Within r²SCAN shifted to the HSE06 gap, FrNa2F3 (space group I4/mmm, No. 139) is found to have a refractive index at long wavelengths of 1.48, an electronic permittivity of 2.18, a refractive index at 589 nm of 1.49, a birefringence at long wavelengths of 0.012, a birefringence at 589 nm of 0.013 and a Abbe number of 77.

Within DFT-r2SCAN, a neutral Cu self-interstitial in CuPS (space group Pnma, No. 62) (24-atom simulation cell, with respect to the elemental phases) is found to have a defect formation energy of 1.77 eV.

Zn(OH)2 (space group P212121) (at 300 K) was studied in DFT-r2SCAN, where its lattice thermal conductivity (a) equals 5.9 W/(m K), its lattice thermal conductivity (b) equals 6.0 W/(m K) and its lattice thermal conductivity (c) equals 6.1 W/(m K).

Within r²SCAN+rVV10, h-YInO3(10-10) grown on zinc-blende ZnTe(100) is found to have a work of separation of 1.09 J/m², a shortest distance across of 1.99 Å and an interface dipole of -1.35 eV.

Within PET-OMat-S (machine-learned potential), Ba2AgSb (space group R3m, No. 160) (remark: without LO-TO splitting) is found to have a top optical phonon of 103 cm-1.

Within r²SCANh, Ba24N7HF24 (space group Cm, No. 8) is found to have a computed band gap of 0.67 eV.

Li3CdIn (space group R3m, No. 160) was studied in DFT-PBEsol, where its density equals 4.56 g/cm³, its energy above competing phases equals 5 meV/atom and its states at Fermi level equals 0.29 per eV per atom.

a (017)-oriented TaV3B6 surface (space group Amm2, No. 38) was studied in DFT-r2SCAN, where its surface energy equals 2.85 J/m2.

a (100)-oriented SrFeCoSi2 surface (space group I-4m2, No. 119) (7.9 Å thick film) was studied in DFT-PBEsol, where its density of states within about 0.2 eV of the Fermi level equals 0.715 states/eV per atom, its spin polarisation near the Fermi level equals -15.61 % and its largest spin moment on one atom equals 1.667 μB.

MoIn31P32 (space group P-43m) was studied in r²SCAN+rVV10, where its shear modulus equals 33 GPa and its Young's modulus equals 86 GPa.

Within DFT-r2SCAN, TiPd8 (space group I4/mmm) is found to have a unscreened plasma energy of free electrons of 5.02 eV, a least unscreened plasma energy over polarisations of 4.83 eV, a lowest plasmon of 8.43 eV, a plasmonic quality −ε1/ε2 at 633 nm of 0.29, a sunlight absorbed by an opaque piece of 31 % and a daylight through a 10 nm film of 14 %.

Within r²SCAN+rVV10, tetragonal ZrO2(100) grown on monoclinic Ag2ZnSiO4(010) is found to have a work of separation of 1.74 J/m², a shortest distance across of 1.99 Å and an interface dipole of -0.36 eV.

Within r²SCAN+U, RbLiUCl6 (space group P-31c) is found to have a band centre from the valence band top (filled shells, Cl 3p) of -2.38 eV.

A neutral H interstitial in MnGeCl4 (space group C2/m) (36-atom cell) was studied in DFT-HSE06, where its computed widest gap near the Fermi level equals 3.960 eV, its computed gap between filled and empty levels equals 0.141 eV, its net spin moment of the cell equals 29 μB and its largest spin moment on one atom equals 4.562 μB.

Within r²SCAN+rVV10, Ta2NbTe6 (space group C2/m, No. 12) is found to have a computed layer band gap of 0.00 eV.

Within DFT-r2SCAN, Al2TeS4 (space group I4/m) is found to have a highest polar longitudinal frequency of 501 cm-1.

Within optB88-vdW, HfZr2S6 (space group R-3, No. 148) is found to have a lowest optical phonon at the zone centre (negative if imaginary) of 55.98 cm⁻¹.

Mg6CoMnO8 (space group P4/mmm) was studied in r²SCAN+U, where its bulk over shear modulus equals 1.46, its longitudinal sound speed equals 8.77 km/s, its transverse sound speed equals 5.24 km/s, its mean sound speed equals 5.80 km/s, its Debye temperature equals 813 K and its minimum lattice thermal conductivity equals 2.4 W/(m K).

NiV2Se4 (space group C2/m, No. 12) was studied in DFT-r2SCAN, where its field gradient Vzz (Ni) equals 0.71 ×10²¹ V/m², its field gradient's asymmetry (Ni) equals 0.91, its quadrupole coupling size (Ni) equals 2.79 MHz, its highest NQR line (Ni) equals 1.57 MHz, its field gradient Vzz (V) equals 2.13 ×10²¹ V/m² and its field gradient's asymmetry (V) equals 0.01.

Within Boltzmann equation in r²SCAN, rutile germania is found to have a share of the lattice thermal conductivity that is tunnelling between modes at 300 K by the Boltzmann equation in r2SCAN of 1.00 %, a ratio of the best direction's lattice thermal conductivity to the worst's at 300 K by the Boltzmann equation in r2SCAN of 1.60, a lattice thermal conductivity in its worst direction at 300 K by the Boltzmann equation in r2SCAN of 39.02 W/(m K), a mean width of the phonons, as a share of their frequency, at 300 K by the Boltzmann equation in r2SCAN of 0.90 % and a mean lattice thermal conductivity in r2SCAN at 300 K of 46.78 W/(m K). In experiments on GeO2 (P42/mnm), the thermal conductivity is 52.9 W/(m K) (film, 1100 nm, along c, 300 K, time-domain thermoreflectance).

An O vacancy in ordered Sr0.8Ca0.2O (space group I4/m, No. 87) (2b site (0, 0, 0.5), under growth conditions most favorable to the defect) was studied in r²SCAN with HSE06 band edges (remark: further charges may be stable), where its formation energy with Fermi level in mid gap equals -0.62 eV.

Within DFT-r2SCAN, ScCoPdGa (space group F-43m, No. 216) is found to have an interband ε2 (3 eV) of 9.5 and an interband ε2 (5 eV) of 10.

LiTlHPO3 (space group C2, No. 5) was studied in r²SCAN and r²SCAN+rVV10 (remark: signs depend on the cell's orientation), where its electrons' part of the Pockels coefficient (r43) equals -1.25 pm/V, its electrons' part of the Pockels coefficient (r22) equals 1.31 pm/V, its electrons' part of the Pockels coefficient (r32) equals -1.19 pm/V, its electrons' part of the Pockels coefficient (r52) equals 0.11 pm/V, its electrons' part of the Pockels coefficient (r12) equals -0.28 pm/V and its electrons' part of the Pockels coefficient (r41) equals 0.13 pm/V.

CdMg5S5Se (space group P3m1, No. 156) was studied in HSEsol, where its volume equals 23.2 Å³/atom.